{"compound": "AgMg2AlSe4", "space_group": "I-42m", "system": "interstitial H", "method": "HSE", "ε(+1/−1) − E_v [eV]": 1.74, "E_c − ε(+1/−1) [eV]": 1.17}
{"compound": "silver indium sulfide", "space_group": "Ama2, orthorhombic", "method": "GGA-PBEsol", "ΔE relative to the Pmn21 configuration [meV/atom]": -26.39}
{"compound": "C16H8S3", "space_group": "P2_12_12_1, orthorhombic", "method": "r2SCAN+D3(BJ)", "a [Å]": 3.850, "lattice parameter b [Å]": 7.528, "length of lattice vector c [Å]": 41.21, "crystal density [g/cm3]": 1.648, "mean nearest-neighbour (NN) spacing [Å]": 1.245, "measured": "a = 3.883, b = 7.594, c = 41.63 Å (173 K, diffraction, on the paper's own axes)"}
{"compound": "ScB4(100) surface", "space_group": "P4/mbm, tetragonal", "system": "ScB-terminated, with B beneath", "method": "r²SCAN", "vertical relaxation of surface boron (negative towards the centre of the slab) [Å]": 0.01, "vertical relaxation of surface scandium (negative towards the centre of the slab) [Å]": -0.21}
{"compound": "fcc Pt(110)/monoclinic Ni3Sn4(20-1), lattice match 2", "method": "r2SCAN+rVV10", "interfacial work of separation [J m-2]": 3.62, "shortest interatomic distance across the interface [Å]": 2.55, "contact potential difference (CPD) [eV]": 1.02}
{"compound": "TiCo6P4", "space_group": "P-6m2, hexagonal", "method": "r²SCAN", "ħω_p [eV]": 1.59, "root-mean-square Fermi velocity [×10⁵ m/s]": 1.84, "electrical resistivity times electron MFP [×10⁻¹⁶ Ω m²]": 39.3, "ω_p,min [eV]": 1.43, "maximum plasma frequency [eV]": 1.88, "product of resistivity and electron mean free path along the most favourable axis [×10⁻¹⁶ Ω m²]": 26.6}
{"compound": "Zn3TeSe2(010) surface", "space_group": "Cc, monoclinic", "system": "ZnTeSe-terminated, with Zn beneath", "method": "r2SCAN+rVV10", "surface energy γ [J m-2]": 0.48}
{"compound": "LuAc2SbO7", "space_group": "Imma, orthorhombic", "method": "r2SCAN shifted to the HSE06 gap", "absorption threshold for vertical transitions at α = 1 μm⁻¹ [eV]": 4.29, "theoretical excess of the optical onset over the energy gap [eV]": 0.28, "absorption threshold for vertical transitions at α = 10 μm⁻¹ [eV]": 5.69, "direct-transition absorption coefficient α(589 nm) [per μm]": 0.00, "ideal solar cell efficiency for a 0.5 μm thick absorber with direct absorption only [%]": 0.0}
{"compound": "In6Se7", "space_group": "P2_1/m, monoclinic", "system": "mobile holes (h⁺)", "method": "HSE06 + spin-orbit coupling", "thermopower at 900 K for a doping level of 1e+18 cm⁻³ [uV/K]": -53, "thermopower at 900 K for a doping level of 1e+19 cm⁻³ [uV/K]": 152, "thermopower at 900 K for a doping level of 1e+20 cm⁻³ [uV/K]": 155, "thermopower at 900 K for a doping level of 1e+21 cm⁻³ [uV/K]": 54}
{"compound": "Na2Cr2PuS6", "space_group": "C2/m, monoclinic", "method": "r²SCAN", "μ_0M_s [T]": 0.51}
{"compound": "Sr2CeS4", "space_group": "Pbam", "method": "r2SCAN+rVV10 shifted to the HSE06 gap", "index of refraction for a-polarized light (589 nm)": 2.49, "refractive index along the b axis at 589 nm": 2.62, "index of refraction for c-polarized light (589 nm)": 2.60}
{"compound": "CsSeO3F", "space_group": "P2_1/c, monoclinic", "method": "r²SCAN", "distance to the convex hull [meV/atom]": 0.0, "E_coh [eV/atom]": 3.55, "crystal density [g/cm3]": 3.85}
{"compound": "Lu3NbO7", "space_group": "Cmcm, orthorhombic", "method": "SevenNet-l3i5 (machine-learned potential)", "frequency of the lowest Γ-point optical mode (negative values denote imaginary frequencies) [cm⁻¹]": -92.00}
{"compound": "Tb3YN4", "space_group": "Cmmm, orthorhombic", "method": "r²SCAN", "Tb–N nearest-neighbor distance [Å]": 2.46, "Y–N nearest-neighbor distance [Å]": 2.46}
{"compound": "Ce5C2Br9", "space_group": "Pnma, orthorhombic", "method": "HSE", "theoretical bandgap [eV]": 2.64}
{"compound": "Y2Cu3", "space_group": "Cmcm, orthorhombic", "method": "r²SCAN", "K_0 [GPa]": 77}